r²SCAN+rVV10 gives YCo [R-3m] a compression modulus of 62 GPa. r2SCAN meta-GGA gives Sr3MoO6 [P2_1/c] a compression modulus of 116 GPa. r2SCAN meta-GGA gives UTeO6 [P2_1/c] a compression modulus of 44 GPa. SevenNet-0 (machine-learned potential) gives Cs2PdTeO6 [P-3m1] a compression modulus of 27 GPa. r2SCAN meta-GGA gives ruarsite (RuAsS) [P2_1/c] a compression modulus of 166 GPa. r2SCAN meta-GGA predicts that RbSrSi2NH6F22 [P1] has a compression modulus of 13 GPa. In the lab, Ti5Si3 (P63/mcm) shows a bulk modulus of 140 GPa (single crystal, Hill average of elastic constants measured by resonance). DFT (PBEsol) predicts that Ti5Si3 [I4/mcm] has a compression modulus of 153 GPa. MACE-MPA-0 (machine-learned potential) predicts that Mn5Ni7 [Cmmm] has a compression modulus of 111 GPa. r2SCAN meta-GGA gives MnFe2InC [C2/m] a compression modulus of 138 GPa. As measured, Ca2N (R-3m) has a bulk modulus of 45 GPa (synchrotron powder XRD in a diamond-anvil cell at room temperature). vdW-DF3-opt2 predicts that Ca2N [R-3m] has a compression modulus of 37 GPa. PET-OMat-S (machine-learned potential) gives Cu3NiAl8 [Pm-3m] a compression modulus of 93 GPa. r2SCAN meta-GGA predicts that Bi2Mg4O9 [P-3c1] has a compression modulus of 141 GPa.